DFT results

WC predicts that CoGa2Nb (P4/mmm) has a calculated energy gap of 0.00 eV.

r²SCAN+rVV10 predicts that copper(II) tetracyanoborate (CuB2C8N8) (C2/m) has an opposite-spin valence band edge below the VBM of 0.69 eV and an opposite-spin conduction band edge above the CBM of 2.67 eV.

HSE06 gives interstitial H in Mg3MoN4 (Pmn21) (remark: further charges may be stable) a (-/+) thermodynamic transition level above the valence band edge of 3.03 eV and a (-/+) thermodynamic transition level below the conduction band edge of 1.23 eV.

r²SCAN gives Ca6Pd5Rh (Cmmm) a density of states at the Fermi level of 0.34 per eV per atom.

r²SCAN predicts that Al2NpPd5 (I4/mmm) has a ħω_p of 3.45 eV, an rms band velocity at the Fermi level of 5.05 ×10⁵ m/s, a product of resistivity and mean free path of 23.0 ×10⁻¹⁶ Ω m², a minimum plasma frequency of 2.62 eV, a largest principal plasma frequency of 3.79 eV and a ρ_0λ along the best axis of 18.8 ×10⁻¹⁶ Ω m².

HISS predicts that BaO3Y2 (C2/m) has a mean atomic volume of 15.8 Å³/atom.

HSE06 gives CsF6Fe (R-3m) (lattice fixed to that of FrFeF6) a maximum atom-resolved spin moment of 2.628 μ_B.

r²SCAN+rVV10 gives GeIrSr2 (R3m) a formation enthalpy of -0.52 eV per atom.

Boltzmann equation in r²SCAN+U, with K's mass set to 120 gives KMnNaO2 (C2/m) (temperature: 300, mass of: K, mass: 120.0) a mean relative phonon linewidth at 300 K (BTE, r2SCAN+U, one element's mass changed) of 3.07 %, a fraction of κ_L due to wave-like tunneling at 300 K from the r2SCAN+U Boltzmann transport equation with one element's atomic mass altered of 6.13 %, a ratio of four-phonon to total scattering for heat-transporting modes at T = 300 K in an r2SCAN+U BTE calculation with the mass of one atomic species altered of 13.4 % and a mean free path above which phonons carry half of the heat at 300 K (Boltzmann transport equation, r²SCAN+U, altered mass for one element) of 10.6 nm.

rev-vdW-DF2 gives CdNi4Pd2Zn5 (I4/mmm) a near-Fermi-level density of states (DOS, window half-width ≈ 0.4 eV) of 0.376 states/eV per atom.

HSE06 with spin–orbit coupling predicts that mobile electrons in Ca6S8Zr (Fm-3m) has a maximum power factor per unit relaxation time (PF/τ) at 300 K of 12 ×10¹⁰ W/(m K² s), a maximum power factor per unit relaxation time (PF/τ) at 600 K of 32 ×10¹⁰ W/(m K² s) and a maximum power factor per unit relaxation time (PF/τ) at 900 K of 47 ×10¹⁰ W/(m K² s).

PBEsol predicts that the (110) surface of SnSeTe (Pnma) (7.8 Å film) has a work function of 4.76 eV.

LDA gives a 2D form of ditungsten trinitride (W2N3) (P63/mmc) (2-layer stack) a work function of 7.36 eV.

HSE06 gives an interstitial Li atom in calcium selenate (CaSeO4) (I41/a) (remark: further charges may be stable) a (0/+) thermodynamic transition level above the valence band edge of 4.55 eV and a (0/+) thermodynamic transition level below the conduction band edge of 1.23 eV.

HSE06+D3 predicts that bismuth sulfide (Bi2S3) (Pnma) has a mean atomic volume of 23.6 Å³/atom. In experiments on it, the volume is 25.36 Å³/atom (diffraction).

r²SCAN predicts that AlHfPtRh (I-4m2) has a L* (CIELAB colour) of 79, a redness (a*) of -4, a yellowness (b*) of 4 and a C* (CIELAB color) of 5.

r²SCAN predicts that As4HfScY2 (P2/m) has a C44 of 82.1 GPa, a C55 of 81.4 GPa, a C66 of 65.7 GPa, a C15 of -22.2 GPa, a C25 of 22.6 GPa and a C35 of -0.3 GPa.

r²SCAN+rVV10 with HSE06 band edges gives Li on Ca's site in Ca4Bi2O (I4/mmm) (site 4c at 0 0.5 0, in the growth that favours it most) a formation energy at the VBM for charge state 0 of 0.72 eV and a formation energy at the VBM for charge state -1 of 0.72 eV.

GW (G0W0@r²SCAN) gives RbErZnSe3 (Cmcm) (remark: 4f levels left out) a calculated energy gap of 3.82 eV.

r²SCAN+rVV10 with HSE06 band edges gives a rhombohedral ZnSnO3(11-20)/tetragonal CuInS2(110) stack a VBM of ZnSnO3 relative to CuInS2 of -1.75 eV and a CBM of ZnSnO3 relative to CuInS2 of 0.210 eV.

HSE06 predicts that C2CoN7Sr6 (P21212) has a calculated E_g^dir of 2.33 eV.

HSE06 predicts that Ta substituting for Hf in a-Hf18.18N18.18O45.45Si18.18 (mean of the individual site values) (remark: this method failed its lab check in oxides; a learned potential made the glass) has a Hubbard correlation energy U_eff of the center with charge 0 of 0.20 eV.

r²SCAN+rVV10 predicts that a Bi2Mg10Te7(10-2) slab (P21) has a surface energy of 0.44 J/m2.

r²SCAN predicts that LaNiPt (P-6m2) has a density of states at the Fermi level with spin-orbit coupling of 0.58 per eV per atom and a cohesion energy calculated with SO coupling of 5.30 eV per atom.

r²SCAN gives K2O8RbScV2 (P-3m1) an avg. Bader vol. (Rb) of 25.6 Å³, an avg. Bader vol. (K) of 18.1 Å³, an avg. Bader vol. (Sc) of 8.4 Å³, an avg. Bader vol. (V) of 7.5 Å³ and an avg. Bader vol. (O) of 16.5 Å³.

r²SCAN+rVV10 gives silver tetraiodozincate (Ag2ZnI4) (Fd-3m) a formation enthalpy of -0.40 eV per atom.

r²SCAN+rVV10 predicts that cubic Ge(110)/tetragonal CdSnP2(110) has a W_sep of 1.95 J/m2, a shortest interatomic distance across the interface of 2.34 Å and an interface dipole potential of 0.08 eV.

HSE06 gives CsSnBr3 (P4/mbm) a lowest photon energy hν with α ≥ 10 μm⁻¹ of 2.538 eV, a reflectance (589 nm) of 16.78 %, an optical constant n at 589 nm of 2.347, an extinction coefficient k at 589 nm of 0.281, an optical constant n at 193 nm of 1.569 and an extinction coefficient k at 193 nm of 0.682.

r²SCAN+rVV10 gives Br8Hg3Pb (C2/m) a shortest Hg–Br bond length of 2.52 Å and a shortest Pb–Br bond length of 2.97 Å.

r²SCAN gives C36 Mg2Th a L* (CIELAB colour) of 90, a redness (a*) of -2, a yellowness (b*) of 1 and a C* (CIELAB color) of 3.

r²SCAN+rVV10 with HSE06 band edges predicts that F substituting for O in O8P2W (C2/m) (4i Wyckoff site with reduced coordinates (0.01, 0, 0.76)) (remark: further charges may be stable; Its formation energy is below zero at every Fermi level, so either the crystal takes up this defect in bulk, or a competing phase that would limit it isn't listed) has a ZPL for capture of a valence-band hole (initial charge state 0) of 2.51 eV, a reorganization energy for hole capture by the q = 0 defect of 0.77 eV, a mean phonon energy E_ph for capture of a hole by the 0 charge state of 120 meV, a lower bound on the Huang–Rhys factor S for hole capture in charge state 0 of 6.4, a classical energy barrier for hole capture by multiphonon emission at charge 0 of 0.99 eV and an emission peak energy for radiative hole capture in charge state 0 of 1.74 eV.

PBEsol gives Al2AsP (P-4m2) (at p = 8 GPa) a mean atomic volume of 19.9 Å³/atom.